CoTiSb (C1b half-Heusler, F-43m, 12 atoms per cell, X-ray powder diffraction) | lab-measured | volume of the conventional unit cell 203.6 Å³, or 16.97 Å³ per atom
Ba2MgReO6 (Fm-3m, 40 atoms per cell, 50 K, constant-wavelength neutron powder diffraction) | lab-measured | volume of the conventional unit cell 525.5 Å³, or 13.14 Å³ per atom
SnSb2Te4 (hR7, R-3m, hexagonal axes, 21 atoms per cell, electron diffraction) | lab-measured | volume of the conventional unit cell 670.8 Å³, or 31.94 Å³ per atom
H8C3N2O (P21/c, 56 atoms per cell, 297 K, diffraction) | lab-measured | volume of the conventional unit cell 508.5 Å³, or 9.08 Å³ per atom
OsSe2 (Pa-3, Z = 4, experimental value quoted from Stassen and Heyding 1968) | lab-measured | volume of the conventional unit cell 210.2 Å³, or 17.52 Å³ per atom
Rb2Se (Fm-3m, 12 atoms per cell, diffraction) | lab-measured | volume of the conventional unit cell 515.7 Å³, or 42.97 Å³ per atom
C10H9N3OS (P-1, 48 atoms per cell, 293 K, diffraction) | lab-measured | volume of the conventional unit cell 515.4 Å³, or 10.74 Å³ per atom
CdGeAs2 (tetragonal, I-42d, 16 atoms per cell) | lab-measured | volume of the conventional unit cell 396.1 Å³, or 24.76 Å³ per atom
C11H6S2 (P-1, 76 atoms per cell, 93 K, diffraction) | lab-measured | volume of the conventional unit cell 830.3 Å³, or 10.92 Å³ per atom
YB12 (Fm-3m, 52 atoms per cell, diffraction) | lab-measured | volume of the conventional unit cell 421.9 Å³, or 8.11 Å³ per atom
GdRhPb (ZrNiAl type, P-62m, 9 atoms per cell, powder X-ray diffraction) | lab-measured | volume of the conventional unit cell 196.3 Å³, or 21.81 Å³ per atom
CuAu3 (Pm-3m, Z = 1, diffraction) | lab-measured | volume of the conventional unit cell 63.04 Å³, or 15.76 Å³ per atom